Computed values

* Ag1 C4 N4 Ni1 (No. 63): PBEsol (remark: doubtful: it includes the strain energy of another functional's geometry) ΔH_f 0.6 eV atom⁻¹
* cinnabar-type HgSe, O_Se center: HSE06 (3+/2+) triple donor level above the valence band 0.02 eV, (3+/2+) triple donor level below the conduction band 1.40 eV
* antiperovskite Sr3PbO (Pm-3m): AM05 wavenumber of the lowest-lying optical phonon at the Brillouin zone centre (negative if imaginary) 70.84 cm-1
* orthorhombic CaTi2O4(001)/cubic MgO(100): r²SCAN+rVV10 minimum distance across the interface d_min 1.99 angstrom, potential step due to the interface dipole 1.01 eV
* Au5 Cu1 Zn6 (No. 71): r2SCAN maximum ρλ over the transport axes 10.7 ×10⁻¹⁶ Ω m²
* Al1 F2 O6 Sc1 Se2 (No. 6): DSH calculated minimum vertical band gap 7.001 eV
* Br3 Cu1 H2 O2 Pb2 (No. 142): r²SCAN+rVV10 volume 20 A^3/atom [expt.: volume 19.89 Å³/atom (298 K, diffraction)]
* amorphous SiO2, Lu on Si's site: HSE06 (remark: this method missed its lab check; a learned potential made the glass; HSE06 spreads holes too much in silica) standard deviation over sites of the vertical charge transition level above the VBM, charge 0 to -1 0.63 eV, standard deviation over sites of the vertical charge transition level above the VBM, charge -1 to 0 0.12 eV
* (100)-oriented Pd1 Se2 Tl2 surface (No. 55): r2SCAN E_surf 0.3 J m-2
* As1 Ba2 Sb1 Sn1 (No. 11), mobile electrons: HSE06 + SOC peak thermoelectric power factor per relaxation time at 600 K for a thermopower magnitude of 100 μV/K or more 8.6 ×10¹⁰ W/(m K² s), peak thermoelectric power factor per relaxation time at 900 K for a thermopower magnitude of 100 μV/K or more 18 ×10¹⁰ W/(m K² s)
* Al1 Be3 Ta2 (No. 194): r2SCAN plasma frequency 3.22 eV, rms band velocity at the Fermi level 2.95 ×10⁵ m/s, ρ·λ 15.9 ×10⁻¹⁶ Ω m², ω_p,min 2.55 eV, maximum plasma energy ħω_p 4.25 eV, product of bulk resistivity and mean free path (ρ_0λ) along the optimal axis 10.3 ×10⁻¹⁶ Ω m²
* marcasite-type RuP2 (No. 58): r2SCAN NN P–P separation 2.24 angstrom, shortest Ru–P bond length 2.36 angstrom
* Cd3 Mg1 S4 (No. 160): r2SCAN electron effective mass m* 0.19 m₀
* LaRuH5 (Immm): r2SCAN electron effective mass m* 0.46 m₀
* Hf1 Se8 Sn1 Ta2 (No. 10), atomically thin sheet, 2 layers thick: rVV10 cleavage energy 0.4 J m-2
* Cd1 Na1 O4 V1 (No. 63), hole transport: r²SCAN + SOC maximum power factor divided by relaxation time at 300 K 12 ×10¹⁰ W/(m K² s), maximum power factor divided by relaxation time at 600 K 28 ×10¹⁰ W/(m K² s), maximum power factor divided by relaxation time at 900 K 37 ×10¹⁰ W/(m K² s)
* Cs2 H1 I1 Se1 (No. 11): r²SCAN + SOC valence-band spin splitting Δ_v 0.00 meV, linear spin-splitting coefficient for holes 0.00 eV Å, energy separation of the spin-split conduction bands 0.00 meV, linear spin-splitting coefficient of the conduction band 0.00 eV Å
* NbPd3–β-Ga2O3(-201) interface: r2SCAN areal energy density of the interface 1.18 J m-2
* Ba1 Dy2 O4 (No. 62): r2SCAN volume 16 A^3/atom
* Nb2 Ta1 V1 (No. 123): r2SCAN Ta-5d N(E_F) per eV per Ta atom 0.93, Nb-4d N(E_F) per eV per Nb atom 1.12, V-3d N(E_F) per eV per V atom 1.33
* Ni3Ga (Pm-3m): r²SCAN + SOC orbital moment of Ni for a-axis magnetisation 0.020 Bohr magnetons
* Nb4 Se8 Sr1 (No. 12): r²SCAN+rVV10 main component V_zz of the EFG tensor at Sr -8.01 ×10²¹ V/m², EFG asymmetry parameter η at the Sr site 0.44, magnitude of the Sr quadrupole coupling constant 59.1 MHz, highest ν_NQR(Sr) 9.69 MHz
* Co1 Ge4 Mn2 Ni1 Y2 (No. 21): r2SCAN ΔH_f -0.6 eV atom⁻¹
* Ba1 Mo1 O6 Sb1 (No. 149): HSE06 calculated band gap 2.1 eV